First-principles data

cubic F₂Sr, at p = 12 GPa
functional: LDA
lowest optical phonon at the zone centre (negative if imaginary): 305.2 cm⁻¹

AlB₂N₂P (I4̄m2)
functional: PET-MAD-S 1.6 (machine-learned potential)
lowest optical phonon at the zone centre (negative if imaginary): 293.4 cm⁻¹

BInPSb (R3m)
functional: PET-OMat-S (machine-learned potential)
lowest optical phonon at the zone centre (negative if imaginary): 71.69 cm⁻¹

ordered In₀.₅Ga₀.₅SnO₃ (R3)
functional: SevenNet-0 (machine-learned potential)
lowest optical phonon at the zone centre (negative if imaginary): 78.24 cm⁻¹

Ir₂PtRh (P4mm)
functional: PET-MAD-S 1.6 (machine-learned potential)
lowest optical phonon at the zone centre (negative if imaginary): 83.58 cm⁻¹

CdTe, (001) biaxial strain, ε_∥ = +2%, ε_⊥ = 0
functional: LAK
lowest optical phonon at the zone centre (negative if imaginary): 119.6 cm⁻¹

cuprite (Cu₂O), under uniaxial strain of +1% in the [001] direction
functional: PET-OMat-S (machine-learned potential)
lowest optical phonon at the zone centre (negative if imaginary): 41.79 cm⁻¹

O₂Zr (P4₂/nmc), under uniaxial strain of +2% in the [110] direction
functional: GGA-PBEsol
lowest optical phonon at the zone centre (negative if imaginary): 93.12 cm⁻¹
mean lattice thermal conductivity at 300 K: 4.457 W/(m K)
lattice thermal conductivity across the c axis at 300 K: 4.902 W/(m K)
lattice thermal conductivity along the c axis at 300 K: 3.566 W/(m K)
mean lattice thermal conductivity at 300 K with a single isotope of each element: 4.468 W/(m K)
measured: unstrained O2Zr (tetragonal, P42/nmc): thermal conductivity = 3 W/(m K) (ceramic, yttria-stabilised (Y-TZP)), thermal conductivity = 2.5 W/(m K) (ceramic, 293 K, Y2O3-stabilised (Y-TZP))

ordered CuIn₀.₇₅Ga₀.₂₅O₂ (P2/m)
functional: MACE-MPA-0 (machine-learned potential)
lowest optical phonon at the zone centre (negative if imaginary): 35.18 cm⁻¹

Ag₂As₂Ba (I4/mmm)
functional: GGA-PBEsol
lowest optical phonon at the zone centre (negative if imaginary): -28.72 cm⁻¹

CMoSiV (P3m1)
functional: MACE-MPA-0 (machine-learned potential)
lowest optical phonon at the zone centre (negative if imaginary): 150.6 cm⁻¹

α-Mg, (101̄0) biaxial strain, ε_∥ = +4.5%, ε_⊥ = 0
functional: PET-OMAD-S (machine-learned potential)
lowest optical phonon at the zone centre (negative if imaginary): 111.6 cm⁻¹

half-Heusler AlLiSi, (110) plane strained biaxially by -2%
functional: MACE-MPA-0 (machine-learned potential)
lowest optical phonon at the zone centre (negative if imaginary): 309.8 cm⁻¹

wurtzite BP, at p = 6 GPa
functional: PET-OMat-S+D3(BJ) (machine-learned potential)
lowest optical phonon at the zone centre (negative if imaginary): 203.3 cm⁻¹
mean lattice thermal conductivity at 300 K: 524.3 W/(m K)
lattice thermal conductivity across the c axis at 300 K: 558.1 W/(m K)
lattice thermal conductivity along the c axis at 300 K: 456.9 W/(m K)
mean lattice thermal conductivity at 300 K with a single isotope of each element: 586.8 W/(m K)
measured: BP (F-43m) at ambient pressure: thermal conductivity = 490 W/(m K) (295 K, time-domain thermoreflectance), thermal conductivity = 540 W/(m K), thermal conductivity = 350 W/(m K) (300 K)

sinoite (N₂OSi₂)
functional: GGA-PBEsol
lowest optical phonon at the zone centre (negative if imaginary): 175.5 cm⁻¹
mean lattice thermal conductivity at 300 K: 77.22 W/(m K)
mean lattice thermal conductivity at 300 K with a single isotope of each element: 78.40 W/(m K)

Mg₂Si (Fm3̄m), (001) plane strained biaxially by -0.75%
functional: r²SCAN
lowest optical phonon at the zone centre (negative if imaginary): 264.2 cm⁻¹

ZrTiN2 (P-6m2), on the lattice of ZrMoN2
functional: GGA-PBEsol
lowest optical phonon at the zone centre (negative if imaginary): 191.7 cm⁻¹
resistivity from phonons at 300 K (in the basal plane): 28.30 μΩ cm
resistivity from phonons at 300 K (along c): 16.97 μΩ cm
electron-phonon coupling constant λ: 0.465
electrons' mean free path at 300 K: 5.491 nm

ordered In₀.₅Ga₀.₅Se (R3m), under uniaxial strain of +3% in the [11̄00] direction
functional: r2SCAN+D3(BJ)
lowest optical phonon at the zone centre (negative if imaginary): 50.36 cm⁻¹

TiHfCN (P3m1)
functional: PET-MAD-S 1.6 (machine-learned potential)
lowest optical phonon at the zone centre (negative if imaginary): 191.6 cm⁻¹

TiNbCN (P4/mmm)
functional: GGA-PBEsol
lowest optical phonon at the zone centre (negative if imaginary): 236.6 cm⁻¹

BeCdSSe (P3m1)
functional: PBEsol+D3(BJ)
lowest optical phonon at the zone centre (negative if imaginary): 67.13 cm⁻¹

fluorite-type H₂Lu
functional: LDA
lowest optical phonon at the zone centre (negative if imaginary): 1024 cm⁻¹

ZrTaNb2N4 (P4mm)
functional: PET-OMat-S (machine-learned potential)
lowest optical phonon at the zone centre (negative if imaginary): 64.73 cm⁻¹

ordered WGe₀.₅Si₁.₅ (Amm2)
functional: PET-OMAD-S (machine-learned potential)
lowest optical phonon at the zone centre (negative if imaginary): 145.3 cm⁻¹

C15 ZrMo2 (Fd-3m), -0.8% biaxial strain in the (001) plane
functional: EAM (force field)
lowest optical phonon at the zone centre (negative if imaginary): 123.3 cm⁻¹

MoSi2-type PdTi₂ (I4/mmm), (001) biaxial strain, ε_∥ = +1.5%, ε_⊥ = 0
functional: MACE-MPA-0 (machine-learned potential)
lowest optical phonon at the zone centre (negative if imaginary): 143.2 cm⁻¹

CNb₂Ti (P6₃/mmc)
functional: PET-OMat-S (machine-learned potential)
lowest optical phonon at the zone centre (negative if imaginary): 32.47 cm⁻¹

rock-salt NZr (Fm3̄m), (001) plane strained biaxially by -2.25%
functional: GGA-PBEsol
lowest optical phonon at the zone centre (negative if imaginary): 477.0 cm⁻¹
resistivity from phonons at 300 K (in the basal plane): 8.928 μΩ cm
resistivity from phonons at 300 K (along c): 12.46 μΩ cm
electron-phonon coupling constant λ: 0.664
electrons' mean free path at 300 K: 6.811 nm
measured: unstrained NZr (Fm-3m): electron–phonon coupling constant = 0.627 (by McMillan's formula from the critical temperature); unstrained NZr (NaCl type, Fm-3m): resistivity = 13.6 μΩ cm (298 K); unstrained NZr (cubic (A1), Fm-3m): resistivity = 13.6 μΩ cm

A15 PtV₃
functional: MACE-MPA-0 (machine-learned potential)
lowest optical phonon at the zone centre (negative if imaginary): 75.80 cm⁻¹

Al2BN3 (I-4m2)
functional: GGA-PBEsol
lowest optical phonon at the zone centre (negative if imaginary): 260.2 cm⁻¹
mean lattice thermal conductivity at 300 K: 56.40 W/(m K)
lattice thermal conductivity across the c axis at 300 K: 63.59 W/(m K)
mean lattice thermal conductivity at 300 K with a single isotope of each element: 56.93 W/(m K)

rhombohedral Al₄C₃, (0001) biaxial strain, ε_∥ = -2.4%, ε_⊥ = 0
functional: PET-OMat-S (machine-learned potential)
lowest optical phonon at the zone centre (negative if imaginary): 158.2 cm⁻¹

BeCdSeTe (P3m1)
functional: GGA-PBEsol
lowest optical phonon at the zone centre (negative if imaginary): 45.10 cm⁻¹